When MgHgS2 (P-4m2) (-1% uniaxial strain along [001]) is calculated with PET-MAD-S 1.6+D3(BJ) (machine-learned potential), the atomic volume is 24 Å3/atom. We ran r2SCAN on Os₃As₂P₄ (Pmn2₁, no. 31) and found that its atomic volume is 16 Å3/atom. When WTa₂CN₂ (P3m1, no. 156) is calculated with SevenNet-0 (machine-learned potential), the atomic volume is 11 Å3/atom. When perovskite cesium cadmium fluoride is calculated with SCAN, the atomic volume is 18 Å3/atom. In experiments on InN (P63mc), the volume is 15.39 Å³/atom (diffraction). We ran PET-MAD-S 1.6 (machine-learned potential) on rock-salt InN (Fm-3m) and found that its atomic volume is 13 Å3/atom. We ran r2SCAN+rVV10 on Cd3Te2Cl2 (I213) and found that its atomic volume is 28 Å3/atom. We ran HSE06 on CsBrF4 (C2/m) and found that its atomic volume is 22 Å3/atom. In the lab, Ca3GeN (Pm-3m) shows a volume of 21.53 Å³/atom (diffraction). We ran PBEsol on antiperovskite Ca₃GeN and found that its atomic volume is 22 Å3/atom. We ran HSE06 on CuSr₂AsS (P6₃/mmc, no. 194) and found that its atomic volume is 25 Å3/atom. Experimentally, AgTe3 (R3m) has a volume of 28.44 Å³/atom (diffraction). We ran optB86b-vdW on AgTe3 (Im-3m) and found that its atomic volume is 28 Å3/atom. When Be₂CaSb₂ (P3̄m1, no. 164) is calculated with r2SCAN, the atomic volume is 22 Å3/atom. We ran PW91 on calcium bromide chloride (F4̄3m, no. 216) (superlattice period 1 + 1) and found that its atomic volume is 28 Å3/atom. When BiSrSb (P2₁/m, no. 11) is calculated with r2SCAN, the atomic volume is 34 Å3/atom. When Ni₄VSi (Pmn2₁, no. 31) is calculated with r2SCAN, the atomic volume is 11 Å3/atom. When Al₂OsRu (Fm3̄m, no. 225) is calculated with r2SCAN, the atomic volume is 13 Å3/atom. When 2H-SnS2 (P-3m1) (-1.6% biaxial strain in the (0001) plane) is calculated with PBE+D3(BJ), the atomic volume is 22 Å3/atom. We ran PET-OMAD-S (machine-learned potential) on Pd₃NiSc₄Sb₄ (P4̄3m, no. 215) and found that its atomic volume is 20 Å3/atom. When UHgO₄ (Cmmm, no. 65) is calculated with r2SCAN+rVV10, the atomic volume is 15 Å3/atom. We ran r2SCAN+rVV10 on Hf₃Bi₂Lu₂S₁₂ (C2/m, no. 12) and found that its atomic volume is 25 Å3/atom. When PdNiF₆ (Fm3̄m, no. 225) is calculated with r2SCAN+U, the atomic volume is 15 Å3/atom. When B₃Se₂S₃I (P2₁/m, no. 11) is calculated with r2SCAN+rVV10, the atomic volume is 26 Å3/atom. We ran PBEsol on W2IrAg (Pmm2) and found that its atomic volume is 15 Å3/atom. When magnesium germanium nitride (R3̄m, no. 166) is calculated with PET-MAD-S 1.6 (machine-learned potential), the atomic volume is 9 Å3/atom. We ran r2SCAN+rVV10 on NaSbTe₂ (R3̄m, no. 166) and found that its atomic volume is 31 Å3/atom.